DFT results

formula; symmetry; system; functional; remark; result; experimental value
glassy aluminum hafnium lanthanum oxynitride (Al0.67Hf0.17La0.16O0.76N0.55); -; -; r2SCAN+rVV10; a learned potential made the glass; "volumetric mass density 5.134 g/cm3; Young's modulus E 143.831 GPa; mean cationic coordination number ⟨CN⟩ 4.806; bond length averaged over all bonds 2.054 Å; E_form -2.535 eV per atom"; -
RbTl2NpF8; No. 119; -; r²SCAN; -; "theoretical smallest direct band-gap energy Eg,dir 0.68 eV; theoretical band gap including spin-orbit coupling 0.62 eV"; -
LaCoAl5; P4/mmm; -; r²SCAN; -; "absorption cross section per particle volume (C_abs/V) for a small sphere immersed in water, 400 to 700 nm 11 μm²/μm³; absorption cross section per particle volume (C_abs/V) for a small sphere immersed in water, 700 to 1350 nm 6.0 μm²/μm³"; -
Mn2RhAuN; P4/mmm; -; r²SCAN; -; "imaginary part of the interband dielectric function at 3 eV 14; imaginary part of the interband dielectric function at 5 eV 8.3"; -
Tl2Np2TiS6; No. 12; -; r2SCAN+rVV10; -; N(EF) with SOC 0.16 per eV per atom; -
YCrTeO6; No. 163; at 600 K; r2SCAN+U; -; "frequency at which the normalised accumulated lattice thermal conductivity reaches 50% 78 cm⁻¹; frequency at which the normalised accumulated lattice thermal conductivity reaches 90% 218 cm⁻¹"; -
Zr5Mn; No. 12; -; r²SCAN; -; magnetic moment per atom 0.3 μB per atom; -
NaNd3GeS7 (10-10) surface; No. 173; S-terminated, with S and Nd beneath; r²SCAN; 4f levels left out; theoretical energy gap at the surface 1.97 eV; -
Rb5AgBi2; R-3m; -; r2SCAN+rVV10; -; "average net Bader charge per Rb atom 0.69 e; average net Bader charge per Ag atom -0.52 e; average net Bader charge per Bi atom -1.47 e"; -
alpha-GaO(OH); -; -; HSE06; -; theoretical bandgap energy 5.4 eV; GaO(OH) (Pnma): band gap = 5.27 eV (film)
C6H16N2O6P2Pb; No. 15; -; r2SCAN+rVV10; -; electron band mass 2.50 m₀; -
GaBr2I; No. 2; -; rVV10; -; minimum optical phonon frequency ω_min at the Γ point (imaginary modes negative) 30.66 cm⁻¹; -
Te_Si at the C49-TiSi2(021)/Si(110) interface; -; 0.6×10¹⁴ per cm²; r²SCAN; "an idealized interface; this method failed its lab check"; ΔφBn, doped minus clean interface -0.12 eV; -
Ba8In8O19 (010) surface; No. 8; Ba-terminated, with In2O4 beneath, from the bulk band edges; r²SCAN; -; surface EA 1.6 eV; -
Mg2GaPN4; Pmn21; interstitial H, in the growth that favours it most; r2SCAN with HSE06 band edges; -; formation energy with the Fermi level at midgap 1.51 eV; -
BiSb3S6; No. 11; holes; HSE06 with spin–orbit coupling; -; "Seebeck coefficient S at T = 900 K and doping concentration 1e+18 cm⁻³ 666 μV/K; Seebeck coefficient S at T = 900 K and doping concentration 1e+19 cm⁻³ 489 μV/K; Seebeck coefficient S at T = 900 K and doping concentration 1e+20 cm⁻³ 290 μV/K; Seebeck coefficient S at T = 900 K and doping concentration 1e+21 cm⁻³ 100 μV/K"; -
GaAlSeS; No. 164; neutral Ga_Al, 32-atom cell; rVV10; -; "theoretical widest gap in the density of states around EF 1.122 eV; theoretical gap between the highest occupied and lowest unoccupied levels 1.122 eV"; -
Pt(100) [Fm-3m] on top of LaCuOSe(102) [P4/nmm]; -; -; r2SCAN+rVV10; -; "shortest film–substrate distance 2.05 Å; interfacial dipole 1.99 eV"; -
MgRhIn4; No. 51; -; r²SCAN; -; ΔHf -0.3 eV per atom; -
BaAg2CuV2O8; No. 2; -; r²SCAN; -; B0 76 GPa; -
Ba2NiUO6; No. 225; at 600 K; r2SCAN+U; -; "frequency at which the normalised accumulated lattice thermal conductivity reaches 50% 72 cm⁻¹; frequency at which the normalised accumulated lattice thermal conductivity reaches 90% 315 cm⁻¹"; -
Sc7InS5; No. 63; -; r²SCAN; -; worst-axis ρ0λ 36.4 ×10⁻¹⁶ Ω m²; -
ZnAl2Se4; No. 121; -; r²SCAN; -; V/N 24 Å³ per atom; ZnAl2Se4 (I-4): volume = 23.58 Å³/atom (diffraction)
BaIrPd2In4; No. 166; -; r²SCAN; -; DOS at EF 0.42 per eV per atom; -
FePd6Au5; No. 65; -; r²SCAN; -; "μ_0M_s 0.28 T; degree of spin polarisation at the Fermi energy -30 %"; -
Ta3W6Mo; P21/m; -; r²SCAN; -; "mean Bader basin volume V_Bader of Ta 14.4 Å³; mean Bader basin volume V_Bader of W 17.6 Å³; mean Bader basin volume V_Bader of Mo 15.2 Å³"; -
ScSbO3; No. 160; -; r²SCAN; -; "ν of the strongest IR band 523 cm⁻¹; intensity of the strongest infrared line 2187 km/mol; total infrared intensity 4769 km/mol; highest polar longitudinal optical phonon frequency 705 cm⁻¹"; -
Ba8SrSb6; No. 148; at 600 K; r2SCAN+rVV10; -; "phononic part of the thermal conductivity for heat flow along the crystallographic a axis 0.56 W/(m K); b-axis lattice thermal conductivity 0.56 W/(m K); κph ∥ c 0.49 W/(m K)"; -
Zr4Ru7Ge6; No. 229; -; r²SCAN; -; "Vzz at the Zr nucleus 14.8 ×10²¹ V/m²; quadrupole asymmetry parameter for zirconium 0.00; Zr quadrupolar coupling constant CQ (absolute value) 63.1 MHz; highest zero-field quadrupole resonance frequency of the Zr nuclei 18.9 MHz; Vzz at the Ge nucleus -1.40 ×10²¹ V/m²; quadrupole asymmetry parameter for germanium 0.00"; -
Sr3AlO4F; No. 140; electrons; r2SCAN with spin–orbit coupling; -; "Seebeck coefficient S at T = 600 K and doping concentration 1e+18 cm⁻³ -473 μV/K; Seebeck coefficient S at T = 600 K and doping concentration 1e+19 cm⁻³ -279 μV/K; Seebeck coefficient S at T = 600 K and doping concentration 1e+20 cm⁻³ -111 μV/K; Seebeck coefficient S at T = 600 K and doping concentration 1e+21 cm⁻³ -59 μV/K"; -
MnO; No. 205; -; r2SCAN+U; -; theoretical smallest direct band-gap energy Eg,dir 1.25 eV; -
FeNi4Pt4; I4/mmm; -; r²SCAN; -; "on-site magnetic moment m_Fe 3.34 μB; on-site magnetic moment m_Ni 0.94 μB; on-site magnetic moment m_Pt 0.36 μB"; -